Computed values

Formula	Space group	System	Theory	Remark	Result	measured
cubic magnesium zirconium oxide MgZr3O	Pm-3m	-	GGA-PBEsol	-	lowest optical phonon at the zone centre (negative if imaginary) 79.74 cm⁻¹	-
hexagonal molybdenum phosphide MoP	P-6m2	+4.5% shear, axes [0001] and [11-20]	HSE	-	lowest optical phonon at the zone centre (negative if imaginary) 378.7 cm⁻¹	-
orthorhombic Ca-Cu-In compound CaCuIn2	Cmcm	-	PET-OMat-S (machine-learned potential)	-	lowest optical phonon at the zone centre (negative if imaginary) 63.57 cm⁻¹	-
tetragonal niobium carbide Nb3C2	P4/mbm	-	HSE	-	lowest optical phonon at the zone centre (negative if imaginary) 109.6 cm⁻¹	-
Nb2N	R-3m	-	PET-OMat-S (machine-learned potential)	-	lowest optical phonon at the zone centre (negative if imaginary) 142.1 cm⁻¹	-
tetragonal Ba-Ca-Cd compound BaCa4Cd	P4/mmm	+3% isotropic strain within the (001) plane	AM05	-	lowest optical phonon at the zone centre (negative if imaginary) 44.01 cm⁻¹	-
tetragonal Mn2YGeSi	I4mm	-	HSE12s	doubtful	lowest optical phonon at the zone centre (negative if imaginary) 138.2 cm⁻¹	-
orthorhombic yttrium aluminum oxide YAlO3	Imma	-	r²SCAN+D3(BJ)-ATM	-	lowest optical phonon at the zone centre (negative if imaginary) 102.6 cm⁻¹; mean electronic relative permittivity 3.936; long-wavelength refractive index (mean over directions) 1.984	YAlO3 (orthorhombic distorted perovskite (Pbnm), Pnma): electronic permittivity = 3.7 (single crystal, along c, 300 K, spectroscopic ellipsometry); YAlO3 (orthorhombic, Pnma): refractive index = 1.938 (single crystal, at 589 nm, birefringent)
calcite CaCO3	R-3c	+0.75% isotropic strain within the (10-10) plane	GGA-PBEsol	-	lowest optical phonon at the zone centre (negative if imaginary) 103.0 cm⁻¹; mean lattice thermal conductivity at 300 K 3.101 W/(m K); lattice thermal conductivity across the c axis at 300 K 3.105 W/(m K); lattice thermal conductivity along the c axis at 300 K 3.094 W/(m K); mean lattice thermal conductivity at 300 K with a single isotope of each element 3.113 W/(m K)	unstrained CaCO3 (calcite, R-3c): thermal conductivity = 3.4 W/(m K), thermal conductivity = 4.5 W/(m K) (in the basal plane, 300 K), thermal conductivity = 5.5 W/(m K) (along c, 273 K)
orthorhombic calcium rhodium carbide CaRh2C2	Fddd	-	MACE-MPA-0 (machine-learned potential)	-	lowest optical phonon at the zone centre (negative if imaginary) 80.27 cm⁻¹	-
orthorhombic Mo-Pd-Ir compound Mo2Pd5Ir	Amm2	+2.25% shear, axes [100] and [001]	SevenNet-0 (machine-learned potential)	-	lowest optical phonon at the zone centre (negative if imaginary) 62.84 cm⁻¹	-
Ti3Zn2Si	P4/mmm	-	SevenNet-0 (machine-learned potential)	-	lowest optical phonon at the zone centre (negative if imaginary) 93.41 cm⁻¹	-
BaPdH2	R-3m	-	GGA-PBEsol	-	lowest optical phonon at the zone centre (negative if imaginary) 63.92 cm⁻¹	-
thortveitite-type Sc2Ge2O7	-	(100) in-plane biaxial strain of +1.5%, no out-of-plane cell relaxation	rigid-ion Morse (force field)	-	lowest optical phonon at the zone centre (negative if imaginary) 128.6 cm⁻¹	-
BaCa2Sb2	P-3m1	-	GGA-PBEsol	-	lowest optical phonon at the zone centre (negative if imaginary) 71.60 cm⁻¹; mean electronic relative permittivity 8.196; long-wavelength refractive index (mean over directions) 2.863	-
hexagonal niobium cobalt aluminum silicide Nb3CoAl3Si2	P-62m	-	GGA-PBEsol	-	lowest optical phonon at the zone centre (negative if imaginary) 162.6 cm⁻¹; resistivity from phonons at 300 K (in the basal plane) 55.35 μΩ cm; resistivity from phonons at 300 K (along c) 32.03 μΩ cm; electron-phonon coupling constant λ 0.246; electrons' mean free path at 300 K 6.061 nm	-
Hf2GaN	P63/mmc	+1.5% uniaxial strain along [1-100], other dimensions held	r²SCAN	-	lowest optical phonon at the zone centre (negative if imaginary) 57.34 cm⁻¹	-
half-Heusler NbIrGe	F-43m	-	LDA	-	lowest optical phonon at the zone centre (negative if imaginary) 204.2 cm⁻¹	-
OsCuC5N6O	I4mm	-	PET-OMat-S (machine-learned potential)	-	lowest optical phonon at the zone centre (negative if imaginary) 35.75 cm⁻¹	-
tetragonal Ir-Pd-Ga compound Ir2PdGa3	P4/mmm	-	MACE-MPA-0 (machine-learned potential)	-	lowest optical phonon at the zone centre (negative if imaginary) 40.79 cm⁻¹	-
orthorhombic Mn-Ni compound MnNi5	Cmmm	keeping the TaNi5 lattice	r²SCAN	-	lowest optical phonon at the zone centre (negative if imaginary) 175.1 cm⁻¹	-
cubic rubidium strontium rhodium fluoride RbSrRhF6	F-43m	-	LDA	-	lowest optical phonon at the zone centre (negative if imaginary) -77.31 cm⁻¹	-
tetragonal calcium silver gallium germanide CaAg2GaGe	I4mm	-	HSE	-	lowest optical phonon at the zone centre (negative if imaginary) 60.65 cm⁻¹	-
trigonal barium zinc nitride BaZn2N2	P-3m1	-	BEEF-vdW	-	lowest optical phonon at the zone centre (negative if imaginary) 91.32 cm⁻¹	-